Simulation summary

DFT-r2SCAN predicts that Zr3NiS [Pnma] has an interband part of Im ε(ω) at a photon energy of 3 eV of 15 and an interband part of Im ε(ω) at a photon energy of 5 eV of 8.8.

DFT (LDA) predicts that InPt2F8 [C2/m] (biaxially strained by +2% in the (010) plane) has an average DOS within approximately ±0.4 eV of the Fermi level of 0.251 states/eV per atom.

r2SCAN with spin–orbit coupling predicts that electron carriers in BeLiN [P21/c] has a S at carrier concentration 1e+18 cm⁻³ and T = 300 K of -429 μV K⁻¹, a S at carrier concentration 1e+19 cm⁻³ and T = 300 K of -236 μV K⁻¹ and a S at carrier concentration 1e+20 cm⁻³ and T = 300 K of -81 μV K⁻¹.

r2SCAN+D3(BJ) predicts that YAl [Pm-3m] has a volume of 23.0 A^3/atom.

DFT-r2SCAN gives Ba2AuZn4Al3 [P-4m2] a reflectivity at 450 nm of 52 %, a reflectivity at 550 nm of 58 %, a reflectivity at 633 nm of 63 % and a reflectivity at 650 nm of 63 %.

DFT-r2SCAN gives Au8Pd4Y [I4/mmm] a CIELAB lightness L* of 79, a CIELAB red-green coordinate a* of 1, a colour coordinate b* of 3 and a C* (CIELAB color) of 3.

DFT-r2SCAN predicts that neutral hydrogen at an interstitial site (H_i) in Ti3Zr5N4 [Pmm2] (36-atom simulation cell) has a greatest distance moved by any host atom of 0.091 Å.

DFT-r2SCAN predicts that BiInHf6 [Pm-3] has a slope of ln(magnetic moment) vs. ln(volume) of 1.68 and a hydrostatic bulk modulus of 111 GPa.

r2SCAN with HSE06 band edges predicts that Ho on Rh's site in Rh2O3 [Pbcn] (in the growth that favours it most) has a formation energy (E_F = E_g/2) of 1.30 eV.

DFT-HSE06 predicts that Li2Co(CO3)2·4H2O [C2/c] has a computed E_g^dir of 5.14 eV.

DFT-r2SCAN predicts that IrRh3 [P4/mmm] has a Rh–Ir nearest-neighbor distance of 2.69 Å and a nearest-neighbour spacing d(Rh–Rh) of 2.69 Å.

DFT (LDA) gives Al2Mg3Si3O12 garnet an enthalpy of formation of -3.22 eV/atom. Experimentally, Al2Mg3Si3O12 (Ia-3d) has a formation enthalpy of -6285 kJ/mol (pyrope, 298.15 K).

DFT-r2SCAN predicts that LiNa2CsF4 [Cmcm] has a formation energy relative to the convex hull of 46 meV per atom, a cohesive energy E_c of 3.93 eV/atom and a density of 3.66 g/cm^3.

DFT-r2SCAN predicts that a neutral cobalt monovacancy (V_Co) (site 3 of 3) in Co5Fe9Mn2 [P4/mmm] (32-atom supercell, referenced to the pure elements) has a formation energy of 2.10 eV.

DFT-r2SCAN predicts that Ir2CoSc3 [Cmmm] has a magnetization of 0.036 T and an electron spin polarisation at ε_F of 24 %.

DFT-PBE gives C15 Pt2Nd an enthalpy of formation of -1.04 eV/atom. Experimentally, it has a formation enthalpy of -293.8 kJ/mol (powder, direct synthesis calorimetry).

PET-OMat-S (machine-learned potential) gives Nb11Ti [Cmmm] (remark: without LO-TO splitting) a highest phonon wavenumber at q = 0 (without LO–TO splitting) of 216 cm-1.

DFT-r2SCAN predicts that Ag3In2(AsO4)3 [C2/c] has an elastic tensor component C46 of -2.4 GPa.

DFT-r2SCAN gives Ru3TaSc2 [P4/mmm] a Sc 3d partial density of states at the Fermi level per eV per Sc atom of 0.22, a Ta 5d partial density of states at the Fermi level per eV per Ta atom of 0.13 and a Ru 4d partial density of states at the Fermi level per eV per Ru atom of 0.16.

DFT-r2SCAN gives AgEuSeF [P4/nmm] a volume of 19.7 A^3/atom. As measured, AgEuSeF (P4/nmm) has a volume of 19.89 Å³/atom (293 K, diffraction).

r2SCAN+rVV10 predicts that RaNaSb [P-62m] has an electron effective mass of 0.27 m_e.

r2SCAN+rVV10 predicts that Mg2La2Sb3 [C2/m] (remark: metallic, and in good metals electrons carry most of the heat) has a B/G ratio of 1.91, a v_l of 3.99 km s⁻¹, a transverse elastic wave velocity v_t of 2.22 km s⁻¹, an average elastic wave velocity v_m of 2.47 km s⁻¹, a Debye temperature of 238 K and a minimum phonon thermal conductivity of 0.49 W/mK.

DFT-r2SCAN predicts that Rh9Y2Ba [R-3m] has a free-carrier plasma energy without interband screening of 3.50 eV, a smallest principal Drude plasma energy ħω_p of 3.10 eV, a lowest volume plasmon energy E_p of 10.08 eV, a plasmonic quality factor −ε_1/ε_2 at 633 nm of 0.46, a total solar absorptance of an opaque surface of 32 % and a luminous transmittance of a 10 nm thick film of 18 %.

DFT-HSE06 predicts that (212)-oriented NiGe contact on (001)-oriented germanium, with gallium substituted for germanium at the interface (1.55×10¹⁴/cm²) (remark: the contact is strongly strained; an idealized interface; the same calculation in r2SCAN failed its lab check) has an E_seg (from bulk Ge) of -0.71 eV, a dopant energy at the interface relative to that in bulk NiGe of -0.15 eV and an E(impurity in NiGe) − E(impurity in Ge) of -0.56 eV.

r2SCAN+rVV10 predicts that TaCu2LiTe4 [P-42m] has an enthalpy of formation of -0.44 eV/atom.

DFT-r2SCAN predicts that CuIr2Ca2 [Immm] has a volume of 20.1 A^3/atom.

r2SCAN+rVV10 gives CsNdS2 [P63/mmc] a 5p orbital population per Cs atom (occupied states) of 6.0, a centroid of the occupied Cs 5p PDOS (E_VBM = 0) of -7.69 eV, a 5d orbital population per Nd atom (occupied states) of 1.8, a 3p orbital population per S atom (occupied states) of 4.9 and a centroid of the occupied S 3p PDOS (E_VBM = 0) of -1.13 eV.

DFT-HSE06 predicts that a neutral silver monovacancy (V_Ag) (next to 1 O and 1 S) in In2Ag2SO3 [Pm] (32-atom simulation cell) has a computed largest energy gap near the Fermi level of 0.260 eV and a computed HOMO-LUMO gap of 0.000 eV.

DFT-r2SCAN gives Sr2Rh4IrSn3 [P-4m2] a total DOS at the Fermi energy calculated with SOC of 0.63 per eV per atom.

DFT-r2SCAN predicts that Au2PdSc3 [P4/mmm] has a volume of 18.9 A^3/atom.

DFT-r2SCAN gives Au2AgSc2 [P4/mbm] a volume of 19.7 A^3/atom.

r2SCAN+U+rVV10 gives Mo3SCl7 [P3m1] an electron effective mass of 1.80 m_e.